DFT results

According to r2SCAN+rVV10, CdSbTl (Pnma, #62) has an energy above the convex hull of 0.0 meV atom⁻¹, a crystal binding energy relative to isolated atoms of 2.27 eV atom⁻¹, a density of states at the Fermi energy of 0.015 per eV per atom, a γ_band of 0.09 mJ/(mol K²), a density of 8.46 g cm⁻³ and an energy of formation including the spin-orbit interaction of -0.076 eV atom⁻¹.
According to DFT (r2SCAN), Cu9La2Mn3P7 (P-6, #174) has an energy above the convex hull of 0.0 meV atom⁻¹, a crystal binding energy relative to isolated atoms of 4.22 eV atom⁻¹, a density of states at the Fermi energy of 0.07 per eV per atom, a γ_band of 3.6 mJ/(mol K²) and a density of 6.58 g cm⁻³.
According to DFT (r2SCAN), InPdY (P-62m, #189) has a CV,m at 50 K of 34.2 J/(mol K), a CV,m at 100 K of 59.4 J/(mol K), a CV,m at 200 K of 70.5 J/(mol K), a CV,m at 298 K of 72.9 J/(mol K), a CV,m at 600 K of 74.4 J/(mol K) and a CV,m at 1000 K of 74.7 J/(mol K).
According to DFT (r2SCAN), AlRhTh (P-62m, #189) has an energy above the convex hull of 0.0 meV atom⁻¹, a crystal binding energy relative to isolated atoms of 5.94 eV atom⁻¹, a density of states at the Fermi energy of 0.55 per eV per atom, a γ_band of 3.87 mJ/(mol K²), a density of 9.76 g cm⁻³ and an energy of formation including the spin-orbit interaction of -0.963 eV atom⁻¹.
At the DFT (r2SCAN) level, FeTaC amorphous alloy (atomic ratio Fe:Ta:C = 71:20:9) (remark: a learned potential made the glass) shows a lattice vibrational entropy at 300 K of 3.60 k_B per atom and an energy of zero-point motion of 38.9 meV atom⁻¹.
At the DFT (r2SCAN) level, Ag4Mg2Sr3 (C2/m, #12) shows an energy above the convex hull of 14 meV atom⁻¹, a crystal binding energy relative to isolated atoms of 2.49 eV atom⁻¹, a density of states at the Fermi energy of 0.54 per eV per atom, a γ_band of 11.34 mJ/(mol K²) and a density of 4.89 g cm⁻³.
According to PBEsol+DMFT, delafossite PdCoO2 (R-3m) (-0.75% uniaxial strain along [1-100]) has a γel of 1.336 mJ/(mol K²). Measurements on unstrained PdCoO2 (R-3m) find a Sommerfeld coefficient of 1.28 mJ/(mol K²).
At the DFT (r2SCAN) level, Bi2PuO6 (Immm) shows an energy above the convex hull of 63 meV atom⁻¹, a crystal binding energy relative to isolated atoms of 4.64 eV atom⁻¹, a density of states at the Fermi energy of 0.22 per eV per atom, a γ_band of 4.77 mJ/(mol K²), a density of 10.47 g cm⁻³ and an energy of formation including the spin-orbit interaction of -1.789 eV atom⁻¹.
At the DFT (r2SCAN) level, Zr5Ti5Ge6 (Amm2) shows an energy above the convex hull of 12 meV atom⁻¹, a crystal binding energy relative to isolated atoms of 5.54 eV atom⁻¹, a density of states at the Fermi energy of 0.49 per eV per atom, a γ_band of 18.6 mJ/(mol K²) and a density of 6.60 g cm⁻³.
At the DFT (PBEsol) level, dizirconium silicide (Zr2Si) (I4/mcm, #140) shows a lowest ω_opt(Γ) (< 0 if imaginary) of 148.4 cm⁻¹, an αV/3 (300 K) of 6.885 ppm/K, a CTE perpendicular to c at 300 K of 5.171 ppm/K, a linear thermal expansion coefficient parallel to the c axis at 300 K of 10.31 ppm/K, a Grüneisen parameter at 300 K of 1.366 and a constant-pressure heat capacity at 300 K of 69.78 J/(mol K).
At the DFT (r2SCAN) level, AgAuTi2 (Pmma, #51) shows an energy above the convex hull of 48 meV atom⁻¹, a crystal binding energy relative to isolated atoms of 4.18 eV atom⁻¹, a density of states at the Fermi energy of 0.52 per eV per atom, a γ_band of 4.88 mJ/(mol K²), a density of 9.90 g cm⁻³ and an energy of formation including the spin-orbit interaction of -0.283 eV atom⁻¹.
According to DFT (r2SCAN), ordered Ba0.5Sr0.5PdAl2 (Amm2, #38) has an energy above the convex hull of 10 meV atom⁻¹, a crystal binding energy relative to isolated atoms of 3.94 eV atom⁻¹, a density of states at the Fermi energy of 0.42 per eV per atom, a γ_band of 4.00 mJ/(mol K²) and a density of 4.79 g cm⁻³.
At the DFT (r2SCAN) level, Bi2Ir2Y7 (Imm2, #44) shows an energy above the convex hull of 78 meV atom⁻¹, a crystal binding energy relative to isolated atoms of 5.12 eV atom⁻¹, a density of states at the Fermi energy of 0.49 per eV per atom, a γ_band of 12.9 mJ/(mol K²), a density of 7.77 g cm⁻³ and an energy of formation including the spin-orbit interaction of -0.779 eV atom⁻¹.
At the r2SCAN+rVV10 level, As2Ba3P2Zn2 (C2/m, #12) shows an energy above the convex hull of 27 meV atom⁻¹, a crystal binding energy relative to isolated atoms of 3.62 eV atom⁻¹, a density of states at the Fermi energy of 0.09 per eV per atom, a γ_band of 1.98 mJ/(mol K²) and a density of 5.23 g cm⁻³.
According to DFT (r2SCAN), Ni3Zn2 (R-3m, #166) has an energy above the convex hull of 87 meV atom⁻¹, a crystal binding energy relative to isolated atoms of 3.50 eV atom⁻¹, a density of states at the Fermi energy of 0.65 per eV per atom, a γ_band of 7.60 mJ/(mol K²) and a density of 8.97 g cm⁻³.
According to DFT (r2SCAN), As2LiMnNa2 (Ibam, #72) has an energy above the convex hull of 24 meV atom⁻¹, a crystal binding energy relative to isolated atoms of 2.76 eV atom⁻¹, a density of states at the Fermi energy of 0.22 per eV per atom, a γ_band of 3.12 mJ/(mol K²) and a density of 3.44 g cm⁻³.
According to DFT (r2SCAN), GaLa4Pt (P21/m, #11) has an energy above the convex hull of 77 meV atom⁻¹, a crystal binding energy relative to isolated atoms of 4.68 eV atom⁻¹, a density of states at the Fermi energy of 0.95 per eV per atom, a γ_band of 13.44 mJ/(mol K²), a density of 7.20 g cm⁻³ and an energy of formation including the spin-orbit interaction of -0.632 eV atom⁻¹.
According to PBEsol+DMFT, Mn5Ru (Cmmm) has a γel of 53.610 mJ/(mol K²).
According to PBEsol+DMFT, dimanganese nitride (Mn2N) (P63/mmc, #194) has a γel of 9.780 mJ/(mol K²).
At the r2SCAN+rVV10 level, BaS2Se (P-421m, #113) shows a CV,m at 50 K of 35.6 J/(mol K), a CV,m at 100 K of 65.2 J/(mol K), a CV,m at 200 K of 86.8 J/(mol K), a CV,m at 298 K of 93.2 J/(mol K), a CV,m at 600 K of 98.0 J/(mol K) and a CV,m at 1000 K of 99.2 J/(mol K).
According to r2SCAN+rVV10, a-Zr–Ta–O (16.4 at.% Zr, 14.5 at.% Ta and 69.1 at.% O) (remark: a learned potential made the glass) has a lattice vibrational entropy at 300 K of 2.36 k_B per atom and an energy of zero-point motion of 70.0 meV atom⁻¹.
According to DFT (r2SCAN), Ir9Mn2Zn (P4/mmm, #123) has an energy above the convex hull of 78 meV atom⁻¹, a crystal binding energy relative to isolated atoms of 6.14 eV atom⁻¹, a density of states at the Fermi energy of 1.03 per eV per atom, a γ_band of 29.0 mJ/(mol K²), a density of 18.88 g cm⁻³ and an energy of formation including the spin-orbit interaction of -0.145 eV atom⁻¹.
According to DFT (r2SCAN), HfCo4Cu (F-43m) has an energy above the convex hull of 57 meV atom⁻¹, a crystal binding energy relative to isolated atoms of 4.97 eV atom⁻¹, a density of states at the Fermi energy of 1.02 per eV per atom, a γ_band of 14.40 mJ/(mol K²), a density of 10.51 g cm⁻³ and an energy of formation including the spin-orbit interaction of -0.116 eV atom⁻¹.
At the PBEsol+DMFT level, C3TaTi3 (Cmcm, #63) shows a γel of 6.944 mJ/(mol K²).